Computed values

Crystal & Symmetry & Case & Method & Mean atomic volume [Å³/atom] & observed \\
\hline
zircon-type LuVO$_{4}$ & - & - & PET-OMAD-S (machine-learned potential) & 13 & volume = 12.80 Å³/atom (298 K, diffraction) \\
cubic MgNbPt & F$\bar{4}$3m & - & r²SCAN & 20 & - \\
orthorhombic Tc$_{6}$CoGe & Pmm2 & - & r²SCAN & 14 & - \\
hexagonal La$_{2}$ScAl$_{3}$ & P6$_{3}$/mmc & - & r²SCAN & 24 & - \\
rocksalt RbI & Fm$\bar{3}$m & - & LDA & 45 & volume = 49.47 Å³/atom (diffraction) \\
cubic Ba$_{2}$TiRuO$_{6}$ & Fm$\bar{3}$m & - & PBE & 13 & - \\
tetragonal MgF$_{2}$ & - & at 4 GPa & PBE & 11 & MgF2 (P42/mnm) at ambient pressure: volume = 10.73 Å³/atom (diffraction) \\
EuCr2B6 & Immm & - & PBE & 9 & - \\
monoclinic ThCH & C2/m & - & r²SCAN & 15 & - \\
LaSnPb2 & P4/mmm & - & PET-OMAD-S (machine-learned potential) & 29 & - \\
tetragonal Cu$_{3}$In$_{3}$Se$_{4}$Br$_{4}$ & P$\bar{4}$ & - & r²SCAN+rVV10 & 27 & - \\
rhombohedral Al4C3 & R-3m & - & PBE & 12 & volume = 11.42 Å³/atom (diffraction) \\
PtZrSe4 & P-3m1 & - & r²SCAN+rVV10 & 24 & - \\
monoclinic Re$_{5}$RuB$_{2}$ & Cm & - & r²SCAN & 12 & - \\
monoclinic FeSbO$_{4}$ & P2/c & - & r²SCAN+U & 11 & - \\
orthorhombic Ba$_{3}$SnS & Pnma & - & r²SCAN+rVV10 & 39 & - \\